Calculated properties

Formula, Symmetry, Case, Theory, Remark, Result, experiment
amorphous N57.14Si42.86, -, Bi(Si), DFT-HSE06, this method missed its lab check in oxides; a learned potential made the glass; only 3 of 6 sites gave a value, σ[ε_vert(0→+1) − E_VBM] over sites 0.38 eV, -
Nb2O3, C2/c, -, DFT-r2SCAN, -, "CIELAB lightness L* 67; colour parameter a* 0.00; b* value -1; CIE 1976 a,b chroma 1", -
N3TaZn2, No. 36, "Fe(Zn), in equilibrium with the competing phases the host would decompose into", r²SCAN with HSE06 band edges, -, formation energy with the Fermi level at midgap 0.68 eV, -
MgVO3, Cmcm, -, DFT-r2SCAN, -, largest local magnetic moment (spin contribution) 0.789 μB, -
BaF5Y, No. 123, "biaxial ε∥ = -2.25%, (001) plane", DFT-PBEsol, -, minimum optical phonon frequency ω_min at the Γ point (imaginary modes negative) 89.88 1/cm; average high-frequency dielectric constant 2.751; long-wavelength refractive index n∞ averaged over polarisation directions 1.659; birefringence Δn (ne − no) -0.021, -
Y2C2Te, Cmcm, -, r²SCAN+rVV10, -, net magnetic moment μ 0.00 μB per atom, -
C40 chromium disilicide, -, "P(Si), in the growth regime where the defect forms most readily", r²SCAN with HSE06 band edges, further charges may be stable, defect formation energy at the valence band maximum (q = +1) 0.41 eV; defect formation energy at the valence band maximum (q = 0) 1.79 eV, -
AgB2Br8K, No. 148, -, r²SCAN+rVV10, -, distance between the nearest boron and bromine atoms 2.01 Å; distance between the nearest silver and bromine atoms 2.88 Å; distance between the nearest potassium and bromine atoms 3.57 Å, -
O2PdTl2, No. 71, -, DFT-PBEsol, -, cell volume per atom 16.7 Å³ per atom, -
H5PtRb3, No. 127, "Rb(i)^×, simulation box of 36 atoms", DFT-HSE06, doubtful, total magnetization of the cell 0.249 μB; largest local magnetic moment (spin contribution) 0.005 μB, -
tetragonal LaOF (001) grown on cubic RuAl (100), -, -, r²SCAN+rVV10, this method missed its lab check, out-of-plane static permittivity of the film's bulk crystal 10.7; ion-clamped dielectric constant of the film's bulk crystal perpendicular to the film plane 3.15, -
CdF6He2Sn, No. 225, -, DFT-r2SCAN, -, minimum optical phonon frequency ω_min at the Γ point (imaginary modes negative) 11.74 1/cm; average high-frequency dielectric constant 2.033; long-wavelength refractive index n∞ averaged over polarisation directions 1.426; birefringence Δn (ne − no) 0.000, -
matlockite-type bismuth(III) oxychloride, -, Sn(Bi), r²SCAN+rVV10 with HSE06 band edges, further charges may be stable, free-to-bound emission linewidth at 300 K (hole capture in charge state -1) 0.55 eV, -
AlB2-type zirconium boride, -, -, "PET-OMat (a learned potential that was trained on PBE), at its own relaxed structure and not DFT's", -, cell volume per atom 10.3 Å³ per atom, volume 10.18 Å³/atom (diffraction)
MnB4O7, Cmcm, -, GW (G0W0 from r²SCAN), -, computed Eg (direct) 7.94 eV; computed E_gap with SO coupling 7.93 eV; Z factor at the valence band edge 0.80; Z_CBM 0.79, -
B2LaLiO6Rb2, No. 14, -, DFT-r2SCAN, -, B 2p PDOS per atom integrated over occupied states 1.1; centroid of the occupied B 2p PDOS (E_VBM = 0) -3.75 eV; O 2p PDOS per atom integrated over occupied states 5.0; centroid of the occupied O 2p PDOS (E_VBM = 0) -2.15 eV, -